Computed values

Pt2ZnGe2 (space group P-3m1), at 6 gigapascals
functional: r2SCAN+D3(BJ)
cell volume per atom: 16 Å^3/atom

SrSn (space group Cmcm)
functional: PBEsol + spin-orbit coupling
vF,rms: 0.47 ×10⁶ m/s
N(EF) for both spins: 0.45 per eV per atom
Eliashberg coupling constant λ: 0.26
electron-phonon coupling parameter for transport: 0.27
λtr-weighted median phonon energy: 11 meV
median phonon energy weighted by contribution to the resistivity at 77 K: 9.8 meV

alpha-PbO2-type CaCl2
functional: r2SCAN+rVV10
ΔHf: -2.8 eV per atom
experiment: CaCl2 (hydrophilite, Pnnm): formation enthalpy -795 kJ/mol (298 K)

Na3In3IrO8 (space group R-3m)
functional: r2SCAN shifted to the HSE06 gap
calculated absorption edge offset above Eg: 0.12 eV
threshold energy for direct absorption of 10 per micrometer: 3.61 eV
α at 589 nm (direct transitions only): 0.55 per μm
ideal PCE at 0.5 μm absorber thickness (direct transitions only): 16.3 %

Zn2(HPO3)2·5H2O (space group P-1)
functional: r2SCAN
cell volume per atom: 10 Å^3/atom
experiment: volume 10.13 Å³/atom (diffraction)

colusite Cu13CrGe3S16
functional: r2SCAN
stiffness matrix element C11: 115 GPa
stiffness matrix element C12: 67.7 GPa
stiffness matrix element C44: 48.4 GPa

Ca2CdAs2 (space group Cmc21), holes
functional: HSE06 + spin-orbit coupling
Seebeck coefficient α for a doping density of 1e+18/cm³ at 900 K: 621 μV K⁻¹
Seebeck coefficient α for a doping density of 1e+19/cm³ at 900 K: 424 μV K⁻¹
Seebeck coefficient α for a doping density of 1e+20/cm³ at 900 K: 238 μV K⁻¹
Seebeck coefficient α for a doping density of 1e+21/cm³ at 900 K: 106 μV K⁻¹

AgTe3 (space group I4/mmm)
functional: r2SCAN+rVV10
L*: 89
colour parameter a*: 0.00
colour coordinate b*: -2
chroma in the CIE L*a*b* colour space: 2

Rh2Pt9Au (space group P4/mmm)
functional: r2SCAN
on-site magnetic moment m_Rh: 1.23 μB
on-site magnetic moment m_Au: 0.09 μB

Au9Ag2Sn (space group P4/mmm), neutral tin antisite on the gold site (SnAu) (site 3 of 4), 24-atom host supercell
functional: HSE03
DOS near EF (about ±0.4 eV): 0.263 states/eV per atom

In4Sb3As (space group P-43m)
functional: r2SCAN+rVV10
occupation n_5s per In atom: 1.1
normalized first moment of the occupied In 5s projected density of states about EF: -5.93 eV
occupation n_5p per In atom: 1.8
occupation n_5s per Sb atom: 1.5
normalized first moment of the occupied Sb 5s projected density of states about EF: -9.30 eV
occupation n_5p per Sb atom: 3.5

TiIr (space group Cmcm), (010) surface, 12.2 Å film
functional: LDA
DOS near EF (about ±0.4 eV): 1.024 states/eV per atom